crystal & space group & system & lab value & method & remark & result \\
\hline
ordered Cs$_{0.5}$K$_{0.5}$GaPb & P4mm, #99 & - & - & HSE & doubtful: it relaxed to a cell whose proportions differ from the given one's by over 8% & lowest ω$_{opt}$(Γ) (< 0 if imaginary) 13.74 cm⁻¹ \\
NiNaO$_2$ & P2$_1$/c, #14 & - & NiNaO2 (C2/m): volume 9.98 Å³/atom (diffraction) & PET-OMat-S (machine-learned potential) & - & mean atomic volume 10 Å³/atom \\
RbZn$_4$B$_3$O$_9$ & P2/c, #13 & holes & - & HSE06 + spin-orbit coupling & - & thermopower at 300 K for a doping level of 1e+18 cm⁻³ 737 μV/K; thermopower at 300 K for a doping level of 1e+19 cm⁻³ 539 μV/K; thermopower at 300 K for a doping level of 1e+20 cm⁻³ 340 μV/K; thermopower at 300 K for a doping level of 1e+21 cm⁻³ 141 μV/K \\
RhTaGe & Pnma, #62 & - & - & r²SCAN & - & RMS atomic displacement (Ge, a axis, 298 K) 0.065 Å; square root of the b-axis mean-square displacement of Ge at 298 K 0.061 Å; Ge c-axis RMS displacement at 298 K 0.063 Å \\
Al$_2$Pd$_7$Si$_2$ & Imm2, #44 & - & - & r²SCAN & - & interband contribution to ε$_2$ at 3 eV 13; interband contribution to ε$_2$ at 5 eV 6.4 \\
HfCdCsF$_7$ & Cmcm, #63 & - & - & r²SCAN & - & mean atomic volume 17 Å³/atom \\
Pd$_3$As$_2$O$_8$ & P$\bar{1}$, #2 & for T = 300 K & - & r²SCAN & - & v$_{median}$ of heat carriers along the axis of largest κ 2.5 km/s; κ-weighted median phonon lifetime for transport along the most conductive direction 22 ps \\
film of NiTe$_2$(0001) on Ta$_2$C(0001) & - & - & - & r2SCAN+rVV10 & - & work of separation per unit area 2.68 J/m^2; d$_{min}$ (film–substrate) 2.72 Å; contact potential difference Φ(NiTe$_2$) − Φ(Ta$_2$C) -0.39 eV \\
C$_6$H$_4$CuN$_6$O$_4$ & C2/m, #12 & - & - & r2SCAN+rVV10 & - & b-axis hole effective mass 4.8 m₀ \\
CsSbH$_2$Cl$_8$ & P$\bar{1}$, #2 & - & - & r2SCAN+rVV10 & - & ratio of bulk modulus to shear modulus 1.71; speed of longitudinal sound waves 2.63 km/s; transverse speed of sound 1.51 km/s; average speed of sound 1.67 km/s; Θ$_D$ 169 K; minimum lattice thermal conductivity 0.36 W/(m K) \\
Ga$_2$RhV$_5$ & P$\bar{4}$m2, #115 & - & - & r2SCAN+SOC & - & mean atomic volume 13 Å³/atom \\
Ba2RhPtGa6 & R-3m & - & - & r²SCAN & - & R(450 nm) 54 %; R(550 nm) 58 %; R(633 nm) 53 %; R(650 nm) 53 % \\
amorphous (ZnO)$_{0.565}$(Ga$_2$O$_3$)$_{0.13}$(SnO$_2$)$_{0.169}$(WO$_3$)$_{0.136}$ & - & - & - & r2SCAN with HSE06's shift & a learned potential made the glass & calculated Tauc gap 3.345 eV; index of refraction at 633 nm 2.008 \\
CoNiSe$_2$ & P$\bar{4}$m2, #115 & - & - & r2SCAN+rVV10 & - & ρ × λ (worst axis) 102 ×10⁻¹⁶ Ω m²; current spin polarization 6 % \\
Am$_2$FrCl$_8$ & C2/m, #12 & - & - & r2SCAN+rVV10 & - & magnetic moment per atom 1.0 μB/atom \\
ordered HgAl$_{1.5}$Ga$_{0.5}$Se$_2$Te$_2$ & C2, #5 & - & - & PET-OMAD-S (machine-learned potential) & - & incompressibility 32 GPa \\